Calculated properties

fluorite UO₂ by hybrid DFT (HSE06) -> calculated smallest valence-to-conduction band separation at the same k-point 2.47 eV; vs expt.: band gap = 2.1 eV (fluorite (cubic), single crystal, spectroscopic ellipsometry)